Q: What conventional cell volume has been measured for Na2Li18Ge17 (P31m, 111 atoms per cell, 123 K, diffraction)?
A: 2043 Å³, or 18.41 Å³ per atom.

Q: What conventional cell volume has been measured for Cs2NaVF6 (12L elpasolite, Cs2NaCrF6 type, R-3m, hexagonal axes, Z = 6)?
A: 1034 Å³, or 17.23 Å³ per atom.

Q: What conventional cell volume has been measured for NaAlSiO4 (low nepheline, P63, Z = 8, 298 K, X-ray diffraction)?
A: 719.4 Å³, or 12.85 Å³ per atom.

Task: give the experimental result for CaAl2SiH4O8 (I41/a, 64 atoms per cell, diffraction).
Answer: conventional cell volume 570.8 Å³, or 8.92 Å³ per atom

Q: What conventional cell volume has been measured for C11H9NO2Se (P-1, 48 atoms per cell, 123 K, diffraction)?
A: 518.8 Å³, or 10.81 Å³ per atom.

Task: give the experimental result for LiInSn (F-43m, 12 atoms per cell, powder, diffraction).
Answer: conventional cell volume 297.5 Å³, or 24.80 Å³ per atom

Q: What conventional cell volume has been measured for Tb (cph, P63/mmc, 2 atoms per cell)?
A: 63.98 Å³, or 31.99 Å³ per atom.

Q: What conventional cell volume has been measured for AgPb4ClO4 (P4/n, Z = 2, diffraction)?
A: 420.4 Å³, or 21.02 Å³ per atom.

Q: What conventional cell volume has been measured for Li3N (P63/mmc, Z = 2, powder, 293 K)?
A: 68.96 Å³, or 8.62 Å³ per atom.

Q: What conventional cell volume has been measured for Mo15Se19 (α, P63/m, 68 atoms per cell)?
A: 1516 Å³, or 22.29 Å³ per atom.

Task: give the experimental result for LiN3(H2O) (P63/mcm, 42 atoms per cell, X-ray diffraction).
Answer: conventional cell volume 415.3 Å³, or 9.89 Å³ per atom

Task: give the experimental result for NdOs4P12 (Im-3, Z = 2, X-ray diffraction).
Answer: conventional cell volume 524.3 Å³, or 15.42 Å³ per atom